1. InAl4N5 in Imm2: HSE06 hybrid DFT calculated VBM–CBM gap 3.42 eV; vs experimental value: Al0.8In0.2N (alloy, P63mc): band gap = 4.24 eV (film, along c, 300 K, spectroscopic ellipsometry)
2. CoGaAl in Cmmm: r2SCAN meta-GGA average volume per atom 14.2 Å^3/atom
3. Rb2PtAs2 in Cmcm: r2SCAN+rVV10 shifted to the HSE06 gap long-wavelength index of refraction 2.83, electronic part of the relative permittivity (ε_el) 8.03, optical constant n at 589 nm 3.84, optical birefringence (λ → ∞) 0.303, birefringence at 589 nm 0.899, direct absorption edge (α = 1 μm⁻¹) 1.89 eV
4. Zr8RhPd3 in P4/mmm: r2SCAN meta-GGA average volume per atom 19.8 Å^3/atom
5. Cmcm CrB(111) on P63/mmc TlInS2(0001): r2SCAN+rVV10 (remark: this method failed a lab check: work of separation) separation work 0.630 J/m2
6. Ba2CaAmO6 in P21/c: r2SCAN meta-GGA barium electric field gradient (V_zz) -6.25 ×10²¹ V/m², η_Q(Ba) 0.06, absolute value of eQV_zz/h at the barium nucleus 35.7 MHz, highest ν_NQR(Ba) 17.8 MHz, calcium electric field gradient (V_zz) 0.73 ×10²¹ V/m², η_Q(Ca) 0.93
7. Am6ReO12 in R-3: r2SCAN meta-GGA intraband plasma frequency 0.60 eV, rms band velocity at the Fermi level 0.73 ×10⁵ m/s, interconnect figure of merit ρλ 113 ×10⁻¹⁶ Ω m², ħω_p,min 0.53 eV, maximum plasma frequency 0.72 eV, ρλ along the most favorable axis 87.1 ×10⁻¹⁶ Ω m²
8. KNaAgCl3 in P21/m: r2SCAN+rVV10 ΔE_hull 47 meV per atom, crystal binding energy relative to isolated atoms 3.18 eV per atom, crystallographic density D_x 3.05 g/cc
9. C14H12ClNO in Pc: r2SCAN+rVV10 effective hole mass along a direction tilted 10° from the normal to the b–c plane 2.7 m₀, hole effective mass along b 5.5 m₀, m_h at 10° to [001] 20 m₀
10. ZnIn2Se2S2 in Cmm2: DFT-LDA formation energy per atom -0.64 eV per atom
11. Ba5Sb3F in I4/mcm, electrons: HSE06 + SOC S at carrier concentration 1e+18 cm⁻³ and T = 600 K -574 μV K⁻¹, S at carrier concentration 1e+19 cm⁻³ and T = 600 K -380 μV K⁻¹, S at carrier concentration 1e+20 cm⁻³ and T = 600 K -208 μV K⁻¹, S at carrier concentration 1e+21 cm⁻³ and T = 600 K -63 μV K⁻¹
12. Mo5Ge2As2 in C2/m: r2SCAN with the coupling to phonons r2SCAN Sommerfeld coefficient 8.81 mJ/(mol K²)